Calculated properties

Calculations on intermetallic ScCo₃Al₂ (P4/mmm) with HSE06 yield a lowest Γ-point phonon frequency excluding acoustic modes (imaginary reported as negative) of 158.8 cm-1. With PET-OMAD-S (machine-learned potential), we obtain for barium yttrium oxide (BaY₂O₄) (Fd3̄m) a lowest Γ-point phonon frequency excluding acoustic modes (imaginary reported as negative) of -67.49 cm-1. Calculations on cadmium aluminum selenide (Cd₂Al₂Se₅) (P3̄m1) with LDA yield a lowest Γ-point phonon frequency excluding acoustic modes (imaginary reported as negative) of 35.45 cm-1. With PBEsol, we obtain for InAl₃AsBi₃ (Amm2) (on the lattice of InAl3AsSb3) a lowest Γ-point phonon frequency excluding acoustic modes (imaginary reported as negative) of 18.26 cm-1. Calculations on In₂Ga₃P₃Se₃ (Pmm2) with PBEsol yield a lowest Γ-point phonon frequency excluding acoustic modes (imaginary reported as negative) of 16.54 cm-1. Calculations on Cd₃MgS₃Te (R3m) with PBEsol yield a lowest Γ-point phonon frequency excluding acoustic modes (imaginary reported as negative) of 45.74 cm-1. Calculations on CrB-type VB (Cmcm) (-2.4% uniaxial strain along [010], other dimensions held) with PBEsol yield a lowest Γ-point phonon frequency excluding acoustic modes (imaginary reported as negative) of 292.4 cm-1. With SevenNet-0 (machine-learned potential), we obtain for Ga₄Al₂NSb₅ (P3m1) a lowest Γ-point phonon frequency excluding acoustic modes (imaginary reported as negative) of -188.1 cm-1. With PET-OMAD-S (machine-learned potential), we obtain for MgPb3SnS5 (R3m) (-3.6% uniaxial strain along [0001]) a lowest Γ-point phonon frequency excluding acoustic modes (imaginary reported as negative) of 35.97 cm-1. Calculations on ordered ZnS₀.₂₅Se₀.₇₅ (P3m1) (-1.5% biaxial strain in the (0001) plane) with PBEsol yield a lowest Γ-point phonon frequency excluding acoustic modes (imaginary reported as negative) of 42.50 cm-1, a mean electronic dielectric constant ε∞ of 6.941 and a long-wavelength refractive index n∞ averaged over polarisation directions of 2.635. With PBEsol, we obtain for calcium iron silicide (CaFe₂Si₂) (I4/mmm) a lowest Γ-point phonon frequency excluding acoustic modes (imaginary reported as negative) of 192.5 cm-1. With PET-OMat-S (machine-learned potential), we obtain for chromium gallium carbide (Cr₂GaC) (C2/m) a lowest Γ-point phonon frequency excluding acoustic modes (imaginary reported as negative) of 111.8 cm-1. With PBEsol, we obtain for WSn2 (Fddd) a lowest Γ-point phonon frequency excluding acoustic modes (imaginary reported as negative) of 73.60 cm-1. With PBEsol, we obtain for barium europium iridium germanide (BaEuIr₂Ge₆) (Amm2) a lowest Γ-point phonon frequency excluding acoustic modes (imaginary reported as negative) of 70.17 cm-1. Calculations on Pd3Rh (Pm-3m) (on the lattice of Pd3Ag) with PBEsol yield a lowest Γ-point phonon frequency excluding acoustic modes (imaginary reported as negative) of 147.9 cm-1, an e-ph coupling constant of 0.377 and a conduction-electron mean free path at 300 K of 5.646 nm. Calculations on intermetallic TiAu₄Al (Cmmm) with r2SCAN yield a lowest Γ-point phonon frequency excluding acoustic modes (imaginary reported as negative) of 35.51 cm-1. With PBEsol, we obtain for Ru5Co2 (R-3m) a lowest Γ-point phonon frequency excluding acoustic modes (imaginary reported as negative) of 71.39 cm-1. Experiment gives Sr0.5Ca0.5F2 (alloy, Fm-3m) a thermal conductivity of 3.38 W/(m K) (295 K). Calculations on ordered Sr₀.₅Ca₀.₅F₂ (R3̄m) with PBEsol yield a lowest Γ-point phonon frequency excluding acoustic modes (imaginary reported as negative) of 115.0 cm-1, an isotropic average of the lattice thermal conductivity tensor at 300 K of 4.559 W/(m K), a κL perpendicular to c at 300 K of 4.572 W/(m K), a lattice thermal conductivity κL along c at 300 K of 4.533 W/(m K) and an average κL at 300 K (isotopically pure) of 4.566 W/(m K). With SOGGA, we obtain for B20 RuGe (P2₁3) a lowest Γ-point phonon frequency excluding acoustic modes (imaginary reported as negative) of 121.7 cm-1. Calculations on Cd2Zn2STe2Se (Pm) with PBEsol yield a lowest Γ-point phonon frequency excluding acoustic modes (imaginary reported as negative) of 28.68 cm-1. Calculations on rubidium iridium telluride (RbIrTe₂) (P3̄m1) with PBEsol yield a lowest Γ-point phonon frequency excluding acoustic modes (imaginary reported as negative) of 62.00 cm-1. With SevenNet-0 (machine-learned potential), we obtain for intermetallic TiRu₇ (P6̄m2) a lowest Γ-point phonon frequency excluding acoustic modes (imaginary reported as negative) of -26.65 cm-1. With PBEsol, we obtain for tin carbide (SnC) (P3m1) a lowest Γ-point phonon frequency excluding acoustic modes (imaginary reported as negative) of 36.64 cm-1. Calculations on Mn2Al3Ga3 (P2/m) with PET-OMat-S (machine-learned potential) yield a lowest Γ-point phonon frequency excluding acoustic modes (imaginary reported as negative) of 107.9 cm-1. Calculations on intermetallic CsKIn₂Pb₂ (P4mm) (+3.38% shear strain between [100] and [001]) with PBEsol yield a lowest Γ-point phonon frequency excluding acoustic modes (imaginary reported as negative) of 29.07 cm-1. Calculations on CuIn4AlTe8 (P-42m) with PBEsol yield a lowest Γ-point phonon frequency excluding acoustic modes (imaginary reported as negative) of 33.26 cm-1. Calculations on lead bismuth oxide (Pb₅Bi₂O₂) (P4/mmm) with SevenNet-0 (machine-learned potential) (remark: doubtful: it relaxed to a cell whose proportions differ from the given one's by over 8%) yield a lowest Γ-point phonon frequency excluding acoustic modes (imaginary reported as negative) of -110.3 cm-1. With HISS, we obtain for intermetallic Y₂ZnIn (P4/mmm) (+2.4% uniaxial strain along [001]) a lowest Γ-point phonon frequency excluding acoustic modes (imaginary reported as negative) of 104.5 cm-1. Calculations on lutetium sulfide (LuS₂) (C2/m) with r2SCAN yield a lowest Γ-point phonon frequency excluding acoustic modes (imaginary reported as negative) of 68.46 cm-1, a mean electronic dielectric constant ε∞ of 6.476 and a long-wavelength refractive index n∞ averaged over polarisation directions of 2.545. With PET-OMAD-S (machine-learned potential), we obtain for potassium rhodium selenide (KRhSe₂) (R3m) a lowest Γ-point phonon frequency excluding acoustic modes (imaginary reported as negative) of 98.62 cm-1. With HSE06, we obtain for intermetallic TaFeNi₂ (P4/mmm) (remark: doubtful: the cell isn't fully relaxed) a lowest Γ-point phonon frequency excluding acoustic modes (imaginary reported as negative) of 74.29 cm-1. Calculations on TiTaNbIr (F-43m) (-1.5% biaxial strain in the (001) plane, other dimensions held) with HSE06 yield a lowest Γ-point phonon frequency excluding acoustic modes (imaginary reported as negative) of 164.2 cm-1.